Calculated properties

half-Heusler TaCoSn [F-43m] by DFT (PBEsol) => min. optical phonon freq. at Γ (imag. as negative) 185.0 cm-1, average high-frequency dielectric constant 21.22, Tr(κ_L)/3 at 300 K 21.34 W/(m·K), average κ_L at 300 K (isotopically pure) 21.78 W/(m·K), long-wavelength index of refraction (isotropic average) 4.606, signed birefringence (n_ε − n_ω) 0.000; vs experiment: thermal conductivity 5.7 W/(m K) (300 K, less the electrons' part)